crystal  symmetry  system  functional  remark  result  expt.
zinc blende CdTe  #216  temperature: 300  r2SCAN+rVV10  -  largest principal value of the r2SCAN BTE lattice thermal conductivity tensor at 300 K 5.41 W/(m·K); isotropic average of the lattice thermal conductivity tensor at 300 K without isotopic disorder (phonon Boltzmann equation, r2SCAN meta-GGA) 5.53 W/(m·K); 4-phonon to total scattering rate ratio for heat-carrying modes (phonon BTE, r2SCAN, 300 K) 36.3 %; Λ50 at 300 K (phonon BTE, r2SCAN) 150.0 nm; κph,a (300 K, r2SCAN BTE) 5.41 W/(m·K); b-axis lattice thermal conductivity at 300 K from the Boltzmann transport equation with r2SCAN 5.41 W/(m·K)  thermal conductivity 6.3 W/(m K) (cubic, 300 K)
AgBiP2S6  #2  -  HSE06  it relaxed far from the starting structure  cell length b 7.658 Å; c-axis lattice parameter 10.004 Å; α 96.68 °; β angle 88.97 °; unit cell angle ∠(a, b) 97.45 °  a = 6.383, b = 7.144, c = 9.537 Å (single crystal, 298 K, single-crystal X-ray diffraction, on the paper's own axes)
ordered Ta0.75Nb0.25NO  #8  -  PBEsol  -  bulk modulus 233 GPa  -
phosphorus replacing silicon at the interface between TiSi(010) and Si(110)  -  0.8×10¹⁴ per cm²  r2SCAN  the contact is strongly strained; an idealized interface; this method failed its lab check  segregation energy relative to bulk silicon -1.07 eV; energy of segregation to the interface from within TiSi -0.11 eV  -
KPd2O3  #166  -  r2SCAN  -  average phonon frequency of the K atoms 136 cm⁻¹; average phonon frequency of the Pd atoms 211 cm⁻¹; average phonon frequency of the O atoms 461 cm⁻¹  -
Hf3TaN  #221  -  SOGGA  -  formation energy -0.78 eV/atom  -
massicot (PbO)  -  -  an optimally tuned hybrid (PBE-based)  -  SR exact-exchange weight from optimal tuning 16.6 %; spread Ω of the Wannier function used in the optimal tuning 3.09 Å²  -
Zn2SeS  R3m  -  r2SCAN  -  temperature coefficient of the conduction band edge at 300 K (fixed lattice) -0.22 meV/K; ZPR_c at fixed lattice constants -37 meV; conduction band edge shift at 300 K (fixed lattice) -85 meV  -
Mn2Fe5Pd  #99  -  rev-vdW-DF2  doubtful: it includes the strain energy of another functional's geometry  formation energy 0.07 eV/atom  -
LaFe2B2  #139  -  r2SCAN  -  Vzz at the B nucleus 0.98 ×10²¹ V/m²; EFG asymmetry parameter η at the B site 0.00; modulus of the boron nuclear quadrupole coupling e²Qq/h 0.960 MHz; max. NQR freq. (B) 0.480 MHz  -
SiGe (Ge content 71.875%)/Ge interface on a (110) Ge substrate  -  -  HSE06+SOC  -  conduction-band offset (Ge minus Si0.28125Ge0.71875) 0.027 eV; valence-band offset (Si0.28125Ge0.71875 minus Ge) -0.189 eV; computed band gap of Si0.28125Ge0.71875 0.878 eV; computed band gap of Ge 0.716 eV  -
CuCd2GaSe4  #121  -  an optimally tuned hybrid with spin-orbit coupling  -  computed band gap Eg 1.59 eV  -
Ca4ZrNb3N8  #166  -  r2SCAN  -  elastic stiffness C11 406 GPa; elastic stiffness C12 94.9 GPa; elastic stiffness C13 97.6 GPa; elastic stiffness C33 384 GPa; elastic stiffness C44 138 GPa; elastic stiffness C14 -14.6 GPa  -
La4Sb3H3  I-43d  -  r2SCAN  -  mass density 6.61 g/cm3; cohesive energy 4.05 eV/atom  -
Sr2SnS3  #15  -  evGW0@PBEsol  -  computed band gap Eg 2.77 eV  -
PtSnS4  #12  electrons in the conduction band  r2SCAN+SOC  -  thermopower S with 1e+18 carriers/cm³ at 900 K -771 μV/K; thermopower S with 1e+19 carriers/cm³ at 900 K -578 μV/K; thermopower S with 1e+20 carriers/cm³ at 900 K -380 μV/K; thermopower S with 1e+21 carriers/cm³ at 900 K -188 μV/K  -
Ba2CuGe2O7  #113  fluorine incorporated on the oxygen sublattice (F_O) (next to 2 Ge), 1 in 28  HSE06  doubtful: it includes the strain energy of another functional's geometry  substitution energy E_sub 1.03 eV  -
AgTaS3  Cmcm  W on Ta's site, in the growth that favours it most  r2SCAN with HSE06 band edges  -  formation energy in the +1 charge state with the Fermi level at the valence band maximum 1.21 eV; formation energy in the 0 charge state with the Fermi level at the valence band maximum 1.53 eV  -
Al2SeSH2  #1  -  HSE06+D3(BJ)  doubtful: the cell isn't fully relaxed  bulk modulus 19 GPa  -
Pt(001)/Bi2O3(010) (bismite structure)  -  -  r2SCAN+rVV10 with HSE06 band edges  -  electron Schottky barrier 1.50 eV  -
Mg4LaGe3  #123  -  MS1  -  volume 22.0 A^3/atom  -
D03 Ta3W  #225  -  r2SCAN  -  bulk modulus 230 GPa  -
Ba2Au4InSn3  P-4m2  -  r2SCAN  -  first-neighbor distance r(Au–Sn) 2.75 Å; first-neighbor distance r(Au–In) 2.83 Å; first-neighbor distance r(Ba–Au) 3.64 Å  -
InCl3  #12  -  r2SCAN+rVV10  -  In 5s electron count per atom (filled states) 0.8; occupied In 5s band centre relative to the VBM -5.63 eV; In 5p electron count per atom (filled states) 1.4; Cl 3p electron count per atom (filled states) 5.4; occupied Cl 3p band centre relative to the VBM -1.27 eV  -